Simulation summary

Sc1 Sn1 Sr1 (space group P4/nmm), (100) slab, 7.2 Å thick film / r2SCAN+SOC / calculated band gap E$_g$: 0.00 eV
C$_{13}$H$_{11}$Cl$_2$N (space group P$\bar{1}$) / r2SCAN+rVV10 / calculated band gap E$_g$: 3.13 eV
Cd1 Rb2 Sb2 Sr1 (space group P$\bar{4}$m2), in the unit cell of Rb$_2$SrCdAs$_2$ / HSEsol / calculated band gap E$_g$: 1.43 eV
Ce1 N2 Sr1 (space group R$\bar{3}$m) / HSE06 / calculated band gap E$_g$: 2.10 eV
Ba3ZnON2 (space group P4/mmm) / HSE06 / calculated band gap E$_g$: 1.29 eV
aluminogermanate sodalite Na$_4$Al$_3$Ge$_3$O$_{12}$Br / HSE06 / calculated band gap E$_g$: 5.47 eV
InGeS3 (space group C2/m), at 0.5 GPa / HSE06+D3(BJ) / calculated band gap E$_g$: 1.49 eV
TiS2 (space group P-3m1) / r2SCAN / calculated band gap E$_g$: 0.22 eV; vs observed: band gap = 0.3 eV (CdI2 type, single crystal)
B4 Bi2 Cu5 O14 (space group P$\bar{1}$) / HSE06 / calculated band gap E$_g$: 3.65 eV
Ce1 O10 U4 (space group I4/mmm) / HSE06 / calculated band gap E$_g$: 0.00 eV
Mg1 O3 Ti1 (space group Cmcm) / PBEsol / calculated band gap E$_g$: 1.93 eV; vs observed: Mg1 O3 Ti1 (geikielite, R-3): band gap = 3.7 eV
Ag1 C4 Mg3 O12 (space group C2) / r2SCAN / calculated band gap E$_g$: 0.51 eV
γ-Ca$_3$(PO$_4$)$_2$ / DD-r2SCANH / calculated band gap E$_g$: 9.46 eV
O1 P1 Sc1 Se2 Te1 (space group P1) / HSE06 / calculated band gap E$_g$: 1.62 eV
ordered Hf$_{0.75}$Ti$_{0.25}$RhAs (space group P$\bar{4}$3m) / rSCAN / calculated band gap E$_g$: 1.01 eV
Ca1 La4 S5 (space group I4/m) / HSE06 / calculated band gap E$_g$: 0.00 eV
Co3 Pt4 Rh1 (space group Pmma) / HSE06 / calculated band gap E$_g$: 0.00 eV
Sn1 Sr4 Te5 (space group I4/mmm) / GW (G0W0@r2SCAN) / calculated band gap E$_g$: 1.40 eV
ordered TaGe$_{0.5}$Si$_{1.5}$ (space group P4mm) / HSE06 / calculated band gap E$_g$: 0.00 eV; vs observed: TaGe0.5Si1.5 (alloy): band gap = 0 eV (metallic, no gap)
Al1 N1, uniaxially strained by -1% along [0001] / r2SCAN / calculated band gap E$_g$: 4.92 eV; vs observed: unstrained Al1 N1 (adamantine, P63mc): band gap = 6.2 eV (300 K)
Ag2 Ba1 C2 O6 (space group P$\bar{3}$) / HSE06 / calculated band gap E$_g$: 4.09 eV
CaCo2P2 (space group I4/mmm) / r2SCAN / calculated band gap E$_g$: 0.00 eV
Cr4 Pu1 Se8 (space group R$\bar{3}$m) / HSE06 / calculated band gap E$_g$: 0.00 eV
Gd3 O7 Sb1 (space group Cmcm) / HSE06 / calculated band gap E$_g$: 4.25 eV
Ca1 N2 Zn2 (space group P$\bar{3}$m1) / PBE0 / calculated band gap E$_g$: 2.52 eV; vs observed: band gap = 1.8 eV (trigonal P-3m1, powder, 300 K, diffuse reflectance)
Ag1 Al1 Se2 (space group P3m1), uniaxially strained by +1% along [1$\bar{1}$00] / DD-RSH-CAM / calculated band gap E$_g$: 1.91 eV; vs observed: unstrained Ag1 Al1 Se2 (chalcopyrite, I-42d): band gap = 2.55 eV
As3 In7 P2 Sb2 (space group R3m) / TM / calculated band gap E$_g$: 0.00 eV
B2 Ce1 F1 O4 (space group Pbca) / r2SCAN+U / calculated band gap E$_g$: 1.96 eV
K4 O4 Os1 (space group C2/m) / HSE06 / calculated band gap E$_g$: 2.14 eV
Al2 Na1 O6 W1 (space group C2/c) / r2SCAN+U / calculated band gap E$_g$: 2.55 eV
N7 Si4 Sr1 Y1 (space group P6$_3$mc) / HSE06 / calculated band gap E$_g$: 4.16 eV
ordered Cd$_{0.5}$Hg$_{0.5}$S (space group P3m1) / HSE06@PBE / calculated band gap E$_g$: 1.14 eV